First-principles data

At the DFT-HSE06 level, Rb<sub>2</sub>Cd<sub>2</sub>SSe<sub>2</sub> (C2/m) shows a theoretical E<sub>g</sub> (direct) of 2.254 eV.
At the DFT-PBEsol level, MgCdC<sub>2</sub>O<sub>6</sub> (R-3) (lattice fixed to that of MgFeC<sub>2</sub>O<sub>6</sub>) shows a theoretical E<sub>g</sub> (direct) of 4.989 eV.
According to DFT-HSE06, Cu2ZnSnSe4 (I-42m) (+2% biaxial strain in the (110) plane, other dimensions held) has a theoretical E<sub>g</sub> (direct) of 0.491 eV. Experiment gives unstrained Cu2ZnSnSe4 (I-4) a band gap of 0.98 eV (powder, diffuse reflectance).
At the DFT-HSE06 level, AgF (P6<sub>3</sub>/mmc) (ε<sub>biax</sub> = +1.2% in the (0001) plane) (remark: doubtful: it relaxed to a cell whose proportions differ from the given one's by over 8%) shows a theoretical E<sub>g</sub> (direct) of 1.979 eV, a strain-induced change in total energy of 0.594 meV per atom and an average in-plane normal stress (+ tensile, − compressive) of 0.526 GPa. In the lab, unstrained AgF (Fm-3m) shows a smallest direct gap of 4.63 eV (single crystal, direct transition at zone centre).
According to DFT (LDA), In<sub>2</sub>Se<sub>3</sub>S<sub>2</sub> (Cm) has a theoretical E<sub>g</sub> (direct) of 0.944 eV.
According to MN12-SX, SrN6 (Fddd) (at 5 GPa) has a theoretical E<sub>g</sub> (direct) of 5.107 eV.
At the mBJ level, CuZnHgBTe<sub>4</sub> (I-4) shows a theoretical E<sub>g</sub> (direct) of 0.779 eV.
At the DD-RSH-CAM level, ReO3-type CaZrF<sub>6</sub> shows a theoretical E<sub>g</sub> (direct) of 14.40 eV.
According to optB88-vdW, GeBiSe<sub>3</sub> (R-3) (lattice fixed to that of SiBiSe<sub>3</sub>) has a theoretical E<sub>g</sub> (direct) of 0.384 eV.
At the r2SCAN+D3(BJ)-ATM level, In<sub>5</sub>P<sub>2</sub>As<sub>2</sub>Sb (Cm) (+0.8% axial strain in the [100] direction) shows a theoretical E<sub>g</sub> (direct) of 0.178 eV.
According to HISS, ZnIn<sub>2</sub>Se<sub>4</sub> (P-42m) (ε<sub>biax</sub> = -2% in the (001) plane) has a theoretical E<sub>g</sub> (direct) of 2.339 eV, a strain-induced change in total energy of 4.158 meV per atom and an average in-plane normal stress (+ tensile, − compressive) of -1.278 GPa. Experimentally, unstrained ZnIn2Se4 (alloy, I-42m) has a smallest direct gap of 1.82 eV.
According to DFT-HSE06, Ag3PS4 (Pmn21) has a theoretical E<sub>g</sub> (direct) of 2.252 eV. Experiment gives Ag3PS4 (Pmn21) a band gap of 2.43 eV (powder, diffuse reflectance).
According to r2SCAN+D4, an ultrathin sheet of CaPS<sub>3</sub> (R-3) (3 monolayers) has a theoretical E<sub>g</sub> (direct) of 3.163 eV.
At the DFT-HSE06 level, orthorhombic PbBr<sub>2</sub> (4 GPa) shows a theoretical E<sub>g</sub> (direct) of 4.154 eV. Experimentally, PbBr2 (Pnma) at ambient pressure has a band gap of 4.1 eV (8 K, two-photon excitation spectroscopy).
At the rVV10 level, C<sub>4</sub>H<sub>4</sub>N<sub>6</sub>S<sub>2</sub> (C2/c) shows a theoretical E<sub>g</sub> (direct) of 3.248 eV.
According to DFT-HSE06, Ga<sub>2</sub>Al<sub>2</sub>P<sub>3</sub>N (R3m) has a theoretical E<sub>g</sub> (direct) of 1.039 eV.